Calculated properties

Calculations on KSrCrF6 (space group P6_3) with r²SCAN+U (remark: the magnetic order is undecided) yield a maximum local magnetic moment of 2.38 μB, a magnetization of 0.29 T and an energy by which FM order is favored over the best competing order of 0.0 meV per magnetic atom. Calculations on Y4FeGa12 (space group Im-3m) with DFT-r2SCAN yield a maximum local magnetic moment of 2.38 μB, a magnetization of 0.07 T, an absolute spin polarisation at the Fermi level of 38 % and an energy by which FM order is favored over the best competing order of 39 meV per magnetic atom. With DFT-r2SCAN, we obtain for Rb7Pd6PtF21 (space group R-3) a maximum local magnetic moment of 1.21 μB, a magnetization of 0.00 T and an energy by which FM order is favored over the best competing order of -306 meV per magnetic atom. Calculations on CaMnOsGe2 (space group I-4m2) with DFT-r2SCAN yield a maximum local magnetic moment of 3.29 μB, a magnetization of 0.39 T, an absolute spin polarisation at the Fermi level of 19 % and an energy by which FM order is favored over the best competing order of 29 meV per magnetic atom. With DFT-PBE, we obtain for CePt5Sb (space group R-3) a maximum local magnetic moment of 0.44 μB, a magnetization of 0.00 T, an absolute spin polarisation at the Fermi level of 0.0 % and an energy by which FM order is favored over the best competing order of -3 meV per magnetic atom. Calculations on NiUO4 (space group I-4m2) with r²SCAN+U yield a maximum local magnetic moment of 1.66 μB, a magnetization of 0.00 T and an energy by which FM order is favored over the best competing order of -32 meV per magnetic atom. Calculations on MoI2Cl (space group Cmcm) with r²SCAN+rVV10 yield a maximum local magnetic moment of 1.84 μB and a magnetization of 0.00 T. Calculations on EuIr2BeSi (space group I4mm) with DFT-PBE yield a maximum local magnetic moment of 6.65 μB, a magnetization of 0.98 T, an absolute spin polarisation at the Fermi level of 59 % and an energy by which FM order is favored over the best competing order of 29 meV per magnetic atom. Calculations on double perovskite NaLa2IrO6 with DFT-r2SCAN yield a maximum local magnetic moment of 0.82 μB, a magnetization of 0.00 T and an energy by which FM order is favored over the best competing order of -2 meV per magnetic atom. Calculations on Gd6C2O5 (space group R-3m) with DFT-r2SCAN (remark: the magnetic order is undecided) yield a maximum local magnetic moment of 6.94 μB, a magnetization of 0.00 T, an absolute spin polarisation at the Fermi level of 0.0 % and an energy by which FM order is favored over the best competing order of -2 meV per magnetic atom. With r²SCAN+U, we obtain for NaMnSbO3 (space group P-1) a maximum local magnetic moment of 4.01 μB, a magnetization of 0.00 T and an energy by which FM order is favored over the best competing order of -16 meV per magnetic atom. With DFT-r2SCAN, we obtain for delafossite AgFeO2 (space group R-3m) a maximum local magnetic moment of 3.88 μB, a magnetization of 0.00 T and an energy by which FM order is favored over the best competing order of -40 meV per magnetic atom. With DFT-r2SCAN, we obtain for TlCr4VS8 (space group C2/m) a maximum local magnetic moment of 2.75 μB, a magnetization of 0.45 T and an energy by which FM order is favored over the best competing order of -21 meV per magnetic atom. Calculations on TlMnPO4 (space group Pna2_1) with r²SCAN+U yield a maximum local magnetic moment of 4.11 μB, a magnetization of 0.00 T and an energy by which FM order is favored over the best competing order of -6 meV per magnetic atom. Calculations on Fe9Co4Si3 (space group R-3m) with DFT-r2SCAN yield a maximum local magnetic moment of 2.95 μB, a magnetization of 1.79 T, an absolute spin polarisation at the Fermi level of 18 % and an energy by which FM order is favored over the best competing order of 42 meV per magnetic atom. Calculations on NaYCo2O4 (space group P4/mmm) with DFT-r2SCAN yield a maximum local magnetic moment of 0.91 μB, a magnetization of 0.00 T and an energy by which FM order is favored over the best competing order of -60 meV per magnetic atom. With r²SCAN+U+rVV10, we obtain for Lu6CoI12 (space group R-3) a maximum local magnetic moment of 1.07 μB, a magnetization of 0.00 T and an energy by which FM order is favored over the best competing order of -29 meV per magnetic atom. Calculations on MgVF4 (space group I4_1md) with r²SCAN+U yield a maximum local magnetic moment of 2.26 μB, a magnetization of 0.00 T and an energy by which FM order is favored over the best competing order of -1 meV per magnetic atom. Calculations on CuCl2 (space group C2/c) with r²SCAN+rVV10 yield a maximum local magnetic moment of 0.57 μB, a magnetization of 0.00 T and an energy by which FM order is favored over the best competing order of -3 meV per magnetic atom. In the lab, CuCl2 (monoclinic layered, C2/m) shows an ordered moment of 0.5 μB (for Cu, 2 K, neutron powder diffraction). With DFT-r2SCAN, we obtain for TlSr2FeO5 (space group P4/mmm) a maximum local magnetic moment of 3.50 μB, a magnetization of 0.00 T and an energy by which FM order is favored over the best competing order of -13 meV per magnetic atom. Calculations on Sr2CoMoO6 (space group Fm-3m) with r²SCAN+U yield a maximum local magnetic moment of 2.61 μB, a magnetization of 0.00 T and an energy by which FM order is favored over the best competing order of -14 meV per magnetic atom. With r²SCAN+U, we obtain for Li2Co2(PO4)(P2O7) (space group P1) a maximum local magnetic moment of 3.02 μB, a magnetization of 0.00 T and an energy by which FM order is favored over the best competing order of -6 meV per magnetic atom. Calculations on MnNbCl6 (space group P312) with r²SCAN+U+rVV10 (remark: the magnetic order is undecided) yield a maximum local magnetic moment of 4.44 μB, a magnetization of 0.23 T and an energy by which FM order is favored over the best competing order of -4 meV per magnetic atom. With r²SCAN+U, we obtain for Mn2O3 (manganese(III) oxide) (space group Pbcn) a maximum local magnetic moment of 3.30 μB, a magnetization of 0.00 T and an energy by which FM order is favored over the best competing order of -11.2 meV per magnetic atom. As measured, Mn2O3 (Pbca) has an ordered moment of 3.5 μB (for Mn, 2 K, neutron powder diffraction). Calculations on Ca2Ni3O6 (space group C2/m) with r²SCAN+U (remark: the magnetic order is undecided) yield a maximum local magnetic moment of 1.67 μB, a magnetization of 0.00 T and an energy by which FM order is favored over the best competing order of 0.0 meV per magnetic atom. With DFT-r2SCAN, we obtain for ZrFe4Co8 (space group I4/mmm) a maximum local magnetic moment of 2.91 μB, a magnetization of 1.78 T, an absolute spin polarisation at the Fermi level of 54 % and an energy by which FM order is favored over the best competing order of 212 meV per magnetic atom. Calculations on Mn2MoO4 (space group Fd-3m) with DFT-r2SCAN yield a maximum local magnetic moment of 4.11 μB and a magnetization of 1.12 T. With DFT-r2SCAN, we obtain for CaFe2PN4 (space group I-42m) a maximum local magnetic moment of 3.30 μB, a magnetization of 0.00 T, an absolute spin polarisation at the Fermi level of 0.0 % and an energy by which FM order is favored over the best competing order of -223 meV per magnetic atom. Calculations on ZrV2Ru5Ge2 (space group R-3m) with DFT-r2SCAN yield a maximum local magnetic moment of 0.89 μB, a magnetization of 0.00 T, an absolute spin polarisation at the Fermi level of 0.0 % and an energy by which FM order is favored over the best competing order of -22 meV per magnetic atom. Calculations on MnInCl3 (space group Pm-3m) with DFT-r2SCAN yield a maximum local magnetic moment of 4.37 μB, a magnetization of 0.00 T and an energy by which FM order is favored over the best competing order of -74 meV per magnetic atom. Calculations on LiCuNi2O4 (space group P-1) with DFT-r2SCAN yield a maximum local magnetic moment of 1.51 μB, a magnetization of 0.00 T and an absolute spin polarisation at the Fermi level of 0.0 %. Calculations on K2NaCuF6 elpasolite with DFT-r2SCAN yield a maximum local magnetic moment of 1.22 μB, a magnetization of 0.00 T and an energy by which FM order is favored over the best competing order of -3 meV per magnetic atom.